Calculated properties

Within LDA (VWN), HfPS (#129) is found to have a N(E) within ~0.2 eV of EF of 0.283 states/eV per atom.

AlAgSr2 (#11) was studied in WC, where its N(E) within ~0.2 eV of EF equals 0.776 states/eV per atom.

Experimentally, GaMn3 (I4/mmm) has an ordered moment of 3 μB (powder, for Mn, neutron diffraction). Within HSE06, cubic Heusler GaMn3 is found to have a N(E) within ~0.2 eV of EF of 0.317 states/eV per atom, a spin polarization P close to the Fermi level of -7.65 % and a largest single-site spin moment (m_max) of 4.427 Bohr magnetons.

Within rMS-RPBEl, a (110)-oriented InMgLi2 surface (#225) (thickness t = 14.1 Å) is found to have a N(E) within ~0.2 eV of EF of 0.400 states/eV per atom.